{"formula": "AgInHfS3", "sg": "Cmcm", "xc": "DFT-r2SCAN", "bulk modulus divided by modulus of rigidity": 2.09, "longitudinal speed of sound [km/s]": 3.83, "sound velocity v_T (shear mode) [km/s]": 2.07, "mean acoustic wave velocity [km/s]": 2.31, "T_D [K]": 241, "κ_ph,min [W/m·K]": 0.54}
{"formula": "Mg5Pd2Au", "sg": "Pbam", "xc": "DFT-r2SCAN", "spectral width of the hyperbolic regime [eV]": 0.00, "mean imaginary dielectric constant ε₂ due to interband transitions at wavelengths of 800 to 2500 nm": 45}
{"formula": "MgAs4(100) (P41212) deposited on CdZnTe2(100) (P-4m2) [zincblende (110)]", "xc": "r2SCAN+rVV10 with HSE06 band edges", "valence band offset ΔE_v (positive if lower in the substrate) [eV]": -0.22, "conduction band offset ΔE_c (positive if lower in the substrate) [eV]": -0.34}
{"formula": "Cd2As3I", "sg": "C2/c", "xc": "DFT-HSE06", "calculated lowest direct bandgap [eV]": 1.84, "calculated band gap in the presence of spin-orbit coupling [eV]": 1.44, "calculated minimum direct band gap with spin-orbit coupling [eV]": 1.81}
{"formula": "Rb2ZrCl6 (rubidium hexachlorozirconate)", "sg": "R-3", "xc": "DFT-r2SCAN", "average volume per atom [Å^3/atom]": 29.6, "observed": "Rb2ZrCl6 (Fm-3m): volume = 29.29 Å³/atom (diffraction)"}
{"formula": "GaP", "case": "S migration by the interstitial mechanism, zinc-blende, charge 0", "xc": "CCSD(T) embedded in RPA+", "migration energy for three-dimensional diffusion [eV]": 0.99}
{"formula": "amorphous C0.42Si0.35H0.23 (mass density 2.383 g cm⁻³)", "xc": "r2SCAN+rVV10", "remark": "a learned potential made the glass; this method failed its lab check; its conductivities tend to be low", "Allen–Feldman thermal conductivity κ_AF at 300 K [W/m·K]": 1.04, "thermal diffusivity at 300 K [mm²/s]": 0.530}
{"formula": "SrCo3(PO4)3", "sg": "Imma", "xc": "r2SCAN+U", "electron DOS mass m_de [m0]": 2.9, "effective conduction band density of states (300 K) [per cm³]": 1.2e+20, "spacing of the two lowest conduction bands in the spin channel of the CBM [eV]": 0.22, "hole eff. mass [m0]": 4.3, "hole DOS mass m_dh [m0]": 3.7, "N_V (300 K) [per cm³]": 1.8e+20}
{"formula": "Tl5AsTe", "sg": "P21/m", "xc": "r2SCAN+rVV10", "nearest-neighbour Tl–As distance [Å]": 2.92, "nearest-neighbour Tl–Te distance [Å]": 3.16}
{"formula": "AgIn5Se8", "sg": "P-42m", "case": "holes", "xc": "HSE06 + SOC", "Seebeck coefficient at 900 K and a carrier concentration of 1e+18 cm⁻³ [μV K⁻¹]": 732, "Seebeck coefficient at 900 K and a carrier concentration of 1e+19 cm⁻³ [μV K⁻¹]": 561, "Seebeck coefficient at 900 K and a carrier concentration of 1e+20 cm⁻³ [μV K⁻¹]": 362, "Seebeck coefficient at 900 K and a carrier concentration of 1e+21 cm⁻³ [μV K⁻¹]": 157}
{"formula": "MoNiPt2", "sg": "I4/mmm", "xc": "DFT-r2SCAN", "400–700 nm absorption cross section per volume of a sphere in water in the small-particle limit [μm²/μm³]": 6.3, "700–1350 nm absorption cross section per volume of a sphere in water in the small-particle limit [μm²/μm³]": 3.0}
{"formula": "ordered In0.5Al0.5N", "sg": "Pna21", "case": "Mg(In), in equilibrium with the phases into which the crystal would decompose", "xc": "r2SCAN with HSE06 band edges", "remark": "further charges may be stable", "defect formation energy at the valence band maximum (q = +1) [eV]": 2.66, "defect formation energy at the valence band maximum (q = 0) [eV]": 1.75, "defect formation energy at the valence band maximum (q = -1) [eV]": 2.38}
{"formula": "RbMn2Ti2O7", "sg": "Imm2", "xc": "r2SCAN+U", "ΔE_f [eV/atom]": -2.63}
{"formula": "Li2AgSbS4", "sg": "I-4", "xc": "r2SCAN shifted to the HSE06 gap", "calculated onset–gap separation (E_onset − E_gap) [eV]": 0.03, "E_onset (direct absorption, α = 10/μm) [eV]": 2.84, "direct absorption coefficient at 589 nm [per μm]": 0.00, "ideal solar cell efficiency for a 0.5 μm thick absorber with direct absorption only [%]": 12.0}
{"formula": "Zr3As2", "case": "slab cut parallel to the (001) plane, about 10 Å thick, with Ti for the outermost Zr", "xc": "DFT-PBEsol", "⟨d_NN⟩ [Å]": 2.655, "thickness d from the bottommost to the topmost atom [Å]": 8.750, "nearest-neighbour separation between a substitutional atom and the host film [Å]": 2.572}
{"formula": "Ag8Hg3Sn4ReSe16", "sg": "P1", "case": "(01-1)-oriented surface", "xc": "r2SCAN+rVV10", "remark": "perhaps lowered by a distortion", "surface energy per unit area [J m-2]": 0.32}